Calculated properties

orthorhombic Gd2HgPb3 (Cmmm, #65) by r2SCAN → net magnetic moment μ 0.00 Bohr magnetons per atom
orthorhombic BSe (Fmm2, #42), two-dimensional crystal, 4 monolayers by HSE06+D3 → calculated E_gap 3.03 eV
PbZrO3 (Pba2) by r2SCAN → calculated energy gap of the non-polar reference 3.15 eV
AgZr4Se8 (R-3m) by r2SCAN+rVV10 → product of resistivity and electron mean free path along the least favourable axis 186 ×10⁻¹⁶ Ω m²
cubic Ba6Sr7Ca16 (Fm-3m, #225) by r2SCAN → formation energy 0.06 eV per atom
orthorhombic MgCdZnTe3 (Imm2, #44) by RS-DDH → calculated E_gap 2.21 eV
pyrite-type CdS2 by r2SCAN+rVV10 → atomic volume 21.0 A^3/atom
trigonal LiTi2VS4 (P-3m1, #164) by r2SCAN → formation energy -1.52 eV per atom
rhombohedral MgAl2S4 (R-3m, #166) by HSEsol → calculated direct gap Eg,dir 3.153 eV, directionally averaged hole effective mass (harmonic mean) 0.913 m_e [experiment: MgAl2S4 (Pnma): band gap 4.14 eV (single crystal, 300 K, optical energy gap)]
triclinic Ag2NiGeS4 (P1, #1) by r2SCAN → net magnetic moment μ 0.00 Bohr magnetons per atom
Ba2ZrTiS6 (R-3m), electrons by HSE06 + SOC → thermopower S with 1e+18 carriers/cm³ at 900 K -298 uV/K, thermopower S with 1e+19 carriers/cm³ at 900 K -311 uV/K, thermopower S with 1e+20 carriers/cm³ at 900 K -158 uV/K, thermopower S with 1e+21 carriers/cm³ at 900 K -84 uV/K
a-InGaZnO (atomic ratio In:Ga:Zn:O = 14.3:14.3:14.3:57.1), W_{In} defect by HSE06 (remark: this method failed its lab check; a learned potential made the glass) → std. dev. of the +3/+2 charge transition level (above VBM, over sites) 0.46 eV